Computed values

Compound  Space group  System  Functional  Result  lab value
BiInTe$_3$  R3m  -  r²SCAN+rVV10  density 7.08 g/cm³; energy above competing phases 20 meV/atom; cohesive energy 2.86 eV/atom  -
HfZrTi$_2$Si$_8$  Cm  -  PET-MAD-S 1.6 (machine-learned potential)  shear modulus (Hill average) 96.19 GPa; Young's modulus (Hill average) 230.8 GPa; Poisson's ratio (Hill average) 0.200  -
molybdenum ditelluride (MoTe$_2$)  P31m  -  r²SCAN+D4  exfoliation energy 17.7 meV/Å²  -
1T-HfS2  P-3m1  sheet, 5 layers  MACE-MPA-0+D3(BJ) (machine-learned potential)  cleavage energy 0.37 J/m²  -
CaCrF$_5$  C2/c  -  r2SCAN  net magnetic moment 0.00 μB per atom  -
Mg$_4$PbBi  P4/mmm  -  r2SCAN  net magnetic moment 0.00 μB per atom  -
orthorhombic Au1 Ca2 N1  Cmcm  -  PBEsol  volume 19.3 Å³ per atom  volume = 19.89 Å³/atom (diffraction)
Pb$_2$OS  P4/nmm  -  HSE06+D3  calculated least direct gap 2.01 eV; density 8.28 g/cm³; energy above competing phases 62 meV/atom  -
ordered Zr$_{0.25}$Ti$_{0.75}$N  Pm$\bar{3}$m  +2% uniaxial strain along [001]  MACE-MPA-0 (machine-learned potential)  volume 10.5 Å³ per atom  -
elemental silver (Ag)  -  -  PBE  density of states within about 0.2 eV of the Fermi level 0.273 states/eV per atom; mean Fermi velocity 14.03 10⁵ m/s  -
Ca$_{26}$AuS$_{27}$  I4/mmm  -  r2SCAN  formation energy -2.34 eV per atom  -
Mg(OH)$_2$·H$_2$O  P1  -  rev-vdW-DF2  density 2.00 g/cm³; energy above competing phases 37 meV/atom  -
RbMnSe$_2$  I$\bar{4}$m2  -  r2SCAN  density 4.36 g/cm³; energy above competing phases 135 meV/atom; cohesive energy 3.23 eV/atom; states at Fermi level 0.43 per eV per atom  -
Zr$_5$Te$_2$  I4/mmm  -  r²SCAN+D4  volume 25.1 Å³ per atom  -
BeAs  P2$_1$/m  -  r2SCAN  net magnetic moment 0.00 μB per atom  -
VMnB4  P6/mmm  double counting: fixed, kelvin: 600  PBEsol+DMFT at 600 K with a fixed double counting  magnetic ions' share of the states at the poorer edge of the gap by DMFT, taken as 0 if there is no gap or a wide band sets it 0.0 %  -